DFT results

Calculations on tetragonal Y5SnTe4 [I4/m] with r2SCAN+rVV10 yield a volume of 29 Å³/atom.
With DFT (PBEsol), we obtain for Pb3Zn2CdS3Se3 [Cm] a volume of 27 Å³/atom.
With DFT (PBEsol), we obtain for tetragonal NiAu3In [I4mm] a volume of 16 Å³/atom.
Calculations on RbCu5S3 [Pmma] with r2SCAN+rVV10 yield a volume of 18 Å³/atom.
With r2SCAN meta-GGA, we obtain for rhombohedral Ti3Nb3Au2 [R32] a volume of 17 Å³/atom.
With r2SCAN+U, we obtain for triclinic CuCoB2O5 [P-1] a volume of 10 Å³/atom.
With r2SCAN meta-GGA, we obtain for Zr2MnPt [P4/mmm] a volume of 19 Å³/atom.
With r2SCAN meta-GGA, we obtain for ScNb(BO3)2 [R-3] a volume of 10 Å³/atom.
Calculations on monoclinic Ba4CoNi3Ga8 [Cm] with r2SCAN+rVV10 yield a volume of 21 Å³/atom.
With HSE06 hybrid DFT, we obtain for MnP-type zirconium monotelluride a volume of 24 Å³/atom. Measurements on ZrTe (Pnma) find a volume of 24.20 Å³/atom (293 K, diffraction).
With r2SCAN meta-GGA, we obtain for tetragonal HfPt2 [I4/mmm] a volume of 17 Å³/atom.
With r2SCAN meta-GGA, we obtain for monoclinic Rb2IrCl2F4 [C2/m] a volume of 21 Å³/atom.
With PBEsol+D3, we obtain for rhombohedral NaTlS2 [R-3m] a volume of 21 Å³/atom.
With PET-MAD-S 1.6 (machine-learned potential), we obtain for tetragonal Ca2LaInSi [I4mm] a volume of 29 Å³/atom.
With r2SCAN meta-GGA, we obtain for trigonal MgPd2CuGa2 [P-3m1] a volume of 15 Å³/atom.
With r2SCAN meta-GGA, we obtain for Er2Mn3Rh4B6 [R-3m] a volume of 12 Å³/atom.